Simulation summary

| compound | symmetry | theory | remark | result | measured |
|---|---|---|---|---|---|
| monoclinic ordered CuTe₀.₅Se₁.₅ | #9 | r2SCAN | - | energy above hull 57 meV/atom; cohesive energy 3.02 eV/atom; density 5.83 g/cm³; formation energy with spin-orbit coupling -0.079 eV/atom | - |
| Fe5O3F7 | C2 | r2SCAN+U | - | energy above hull 43 meV/atom; density 4.44 g/cm³ | - |
| cubic lanthanum sesquioxide | - | r2SCAN | - | energy above hull 0.0 meV/atom; cohesive energy 6.96 eV/atom; density 5.87 g/cm³ | density = 5.898 g/cm³ (cubic); La2O3 (P-3m1): cohesive energy = 7.03 eV per atom (with the zero-point motion left in, extrapolated to 0 K, from enthalpies of formation and atomisation) |
| trigonal PaHg₂AgBr₆ | #164 | r2SCAN+rVV10 | - | energy above hull 76 meV/atom; cohesive energy 3.01 eV/atom; density 6.01 g/cm³; formation energy with spin-orbit coupling -0.954 eV/atom | - |
| triclinic Cu₉La₂₀O₄₀ | #2 | r2SCAN | - | energy above hull 33 meV/atom; cohesive energy 6.17 eV/atom; density 7.03 g/cm³ | - |
| triclinic SnN₇H₁₆Se₃ | #2 | r2SCAN+rVV10 | - | energy above hull 138 meV/atom; cohesive energy 3.26 eV/atom; density 2.71 g/cm³; formation energy with spin-orbit coupling -0.205 eV/atom | SnN7H16Se3 (triclinic): density = 2.618 g/cm³ (calculated from X-ray cell) |
| Ti2N2BrCl | Pmm2 | r2SCAN+rVV10 | - | energy above hull 2 meV/atom; cohesive energy 5.46 eV/atom; density 3.80 g/cm³ | - |
| monoclinic PbKRbO₃ | #15 | r2SCAN | - | energy above hull 10 meV/atom; cohesive energy 3.52 eV/atom; density 5.32 g/cm³; formation energy with spin-orbit coupling -1.331 eV/atom | - |
| K2Ce2MgSe6 | C2/m | r2SCAN+rVV10 | - | energy above hull 70 meV/atom; cohesive energy 4.28 eV/atom; density 4.20 g/cm³ | - |
| monoclinic Ti₃MgLa₂Sr₂O₁₂ | #14 | r2SCAN | - | energy above hull 21 meV/atom; cohesive energy 6.55 eV/atom; density 5.59 g/cm³ | - |
| tetragonal Sn₂RbCs₂I₇ | #139 | r2SCAN+rVV10 | - | energy above hull 46 meV/atom; cohesive energy 2.76 eV/atom; density 4.20 g/cm³; formation energy with spin-orbit coupling -1.116 eV/atom | - |
| monoclinic CoTlNaCl₄ | #11 | r2SCAN+U+rVV10 | - | energy above hull 47 meV/atom; density 3.92 g/cm³; formation energy with spin-orbit coupling -1.321 eV/atom | - |
| half-Heusler BiPdNd | - | r2SCAN+rVV10 | 4f levels left out | energy above hull 0.0 meV/atom; density 9.77 g/cm³; formation energy with spin-orbit coupling -1.035 eV/atom | - |
| triclinic C₂₄H₁₈Cl₄N₂O₈ | #2 | r2SCAN+rVV10 | - | energy above hull 290 meV/atom; cohesive energy 5.03 eV/atom; density 1.75 g/cm³ | - |
| orthorhombic CuTmS₂ | #62 | r2SCAN | 4f levels left out | energy above hull 0.0 meV/atom; density 6.17 g/cm³ | - |
| cubic AuSrBaP | #216 | r2SCAN+rVV10 | - | energy above hull 67 meV/atom; cohesive energy 3.91 eV/atom; density 6.70 g/cm³; formation energy with spin-orbit coupling -1.009 eV/atom | - |
| monoclinic Pt₂CuAg₂O₆ | #12 | r2SCAN | - | energy above hull 28 meV/atom; cohesive energy 3.97 eV/atom; density 8.25 g/cm³; formation energy with spin-orbit coupling -0.526 eV/atom | - |
| Na2CuH3 | Cmce | r2SCAN | - | energy above hull 0.0 meV/atom; cohesive energy 2.40 eV/atom; density 2.62 g/cm³ | - |
| trigonal Cu₂PbSiS₄ | #154 | r2SCAN | - | energy above hull 17 meV/atom; cohesive energy 3.97 eV/atom; density 5.09 g/cm³; formation energy with spin-orbit coupling -0.546 eV/atom | Cu2PbSiS4 (α, trigonal): density = 5.0664 g/cm³ (calculated from X-ray cell) |
| tetragonal PaMgF₆ | #87 | r2SCAN | - | energy above hull 32 meV/atom; cohesive energy 5.66 eV/atom; density 4.29 g/cm³; formation energy with spin-orbit coupling -3.992 eV/atom | - |
| orthorhombic CuRaO₂ | #63 | r2SCAN | - | energy above hull 0.0 meV/atom; cohesive energy 4.51 eV/atom; density 7.56 g/cm³; formation energy with spin-orbit coupling -1.752 eV/atom | - |
| CuPO3 | R-3 | r2SCAN | - | energy above hull 73 meV/atom; cohesive energy 4.86 eV/atom; density 3.08 g/cm³ | - |
| trigonal ordered LiBr₀.₅Cl₀.₅ | #156 | r2SCAN | - | energy above hull 8 meV/atom; cohesive energy 3.34 eV/atom; density 2.36 g/cm³ | - |
| monoclinic KRbSiSe₃ | #12 | r2SCAN+rVV10 | - | energy above hull 0.0 meV/atom; cohesive energy 3.59 eV/atom; density 3.44 g/cm³ | - |